DFT results

Compound & Space group & System & Theory & Remark & Result & observed \\
\hline
InTe (indium monotelluride) & Fm$\bar{3}$m & - & DFT (PBEsol) & without LO-TO splitting & highest optical phonon frequency at Γ 89 1/cm & - \\
Co1 O2 Zn1 & R$\bar{3}$m & - & a learned potential, quasi-harmonic to first order, on a structure that the potential relaxed and DFT didn't & - & coefficient of linear thermal expansion parallel to c at 300 K (machine learning force field) 10.9 ppm/K & Co1 O2 Zn1 (alloy, Fm-3m): linear thermal expansion coefficient 14.9 10⁻⁶/K (300 to 900 K, synchrotron powder XRD) \\
Li2 O4 Ti1 Zn1 & P2$_1$ & - & r2SCAN meta-GGA & - & net spin moment 0.00 Bohr magnetons per atom & - \\
CaCu2S2 & P-3m1 & - & DD-r²SCANH with spin-orbit coupling & - & theoretical band gap E$_g$ 2.59 eV & - \\
half-Heusler sodium zinc antimonide & F$\bar{4}$3m & - & HSE06 hybrid DFT & - & volume 23.4 Å³ per atom & NaZnSb (P4/nmm): volume 24.61 Å³/atom (diffraction) \\
Ca$_2$N (dicalcium nitride) & R$\bar{3}$m & - & DFT (PBEsol) & - & volume 23.2 Å³ per atom & volume 24.02 Å³/atom (298 K, diffraction) \\
Li1 Mg1 Pt2 & Imm2 & - & r2SCAN meta-GGA & - & calculated density 11.86 g/cm³; density of states at the Fermi level 0.408 per eV per atom & - \\
Na2Ag3Sb5Te10 & C2/m & - & HSE06 hybrid DFT & - & theoretical minimum direct energy gap 0.58 eV & - \\
Bi2 Sc3 V3 & Amm2 & at a pressure of 0.5 GPa & DFT (PBE) & doubtful & a-axis length 4.876 Å; unit-cell edge length b 6.202 Å; c-axis lattice parameter 10.52 Å; calculated density 7.369 g/cm³; average nearest-neighbour interatomic distance 2.761 Å; minimum distance from Sc to its nearest neighbors 2.924 Å & - \\
Bi1 Cs1 O2 & C2/c & - & r²SCANh & - & volume 24.4 Å³ per atom & - \\
TlNO2 & Amm2 & - & r²SCAN+rVV10 & - & calculated density 6.44 g/cm³; formation energy ΔE$_{cp}$ relative to the most competing phases 165 meV per atom; cohesive energy (E$_{coh}$) 3.67 eV per atom & TlNO2 (CsCl type, Pm-3m): density 5.7 g/cm³ (single crystal, displacement in xylene) \\
Bi1 La1 O6 W1 & Pc & - & HSE06 with spin-orbit coupling & - & HSE06 single-axis weight of the spin polarisation at the bottom of the conduction band 100 %; CB-edge spin splitting Δ$_c$ from HSE06 154 meV; HSE06 band gap including spin-orbit coupling 3.16 eV; HSE06 VB-edge uniaxial spin fraction 100 %; VBM spin splitting (HSE06) 22 meV; HSE06 Rashba coefficient α$_R$ at the CBM 0.65 eV Å & - \\
Al1 N2 Y1 & P3m1 & - & revTPSS & - & directional harmonic mean hole mass ⟨1/m$_h$*⟩⁻¹ 1.863 m0 & - \\
B2 IrAl & - & - & DFT (PBE) & without LO-TO splitting & highest optical phonon frequency at Γ 293 1/cm & - \\
Br3 Li1 Ra1 & I4/mcm & - & r²SCAN+rVV10 & - & theoretical band gap E$_g$ 4.43 eV & - \\
B2 F2 O3 Sr1 & P2$_1$ & - & G0W0@r²SCAN, before the exciton & - & theoretical QP gap E$_g$ (G₀W₀, no e–h interaction) 10.86 eV & - \\
S5 Se3 Sn2 Zr2 & Pm & 2D sheet, 2-layer & PBE+D3(BJ) & - & cleaving energy 0.40 J/m^2 & - \\
IrRhZnGe & F-43m & (110) surface, 8.6 Å film & AM05 & - & density of states N(E) averaged over approximately E$_F$ ± 0.2 eV 0.520 states/eV per atom & - \\
Mn1 N2 Rb1 & Fd$\bar{3}$m & - & r²SCAN+rVV10 & - & calculated density 4.48 g/cm³; formation energy ΔE$_{cp}$ relative to the most competing phases 24 meV per atom; cohesive energy (E$_{coh}$) 3.87 eV per atom; density of states at the Fermi level 0.43 per eV per atom & - \\
N2 O2 P1 Ta1 & I4$_1$md & - & r²SCAN+rVV10 & - & calculated density 7.42 g/cm³; formation energy ΔE$_{cp}$ relative to the most competing phases 17 meV per atom; cohesive energy (E$_{coh}$) 6.33 eV per atom & - \\
ZrSb & Fm-3m & - & DFT (PBEsol) & - & elastic stiffness constant C$_{44}$ 16.54 GPa; Poisson's ratio (Voigt–Reuss–Hill average) 0.321; longitudinal acoustic velocity (polycrystalline average) 4.596 km s⁻¹; transverse sound velocity v$_t$ of the polycrystalline aggregate 2.359 km s⁻¹; θ$_D$ from elastic constants 272.2 K & - \\
Cu3 O4 Pb1 & Imma & - & r2SCAN meta-GGA & - & largest site-resolved magnetic moment 0.58 μ_B; saturation magnetization 0.00 T; lowest energy among non-FM spin configurations, referenced to FM -56 meV per magnetic atom & - \\
Ir1 Li1 Sn1 Zr1 & P6$_3$mc & - & r2SCAN meta-GGA & - & calculated density 9.41 g/cm³; formation energy ΔE$_{cp}$ relative to the most competing phases 239 meV per atom; cohesive energy (E$_{coh}$) 5.02 eV per atom; density of states at the Fermi level 0.28 per eV per atom & - \\
H6 Mn1 Na1 Zr1 & P3m1 & - & DD-r²SCANH with spin-orbit coupling & - & theoretical band gap E$_g$ 2.27 eV & - \\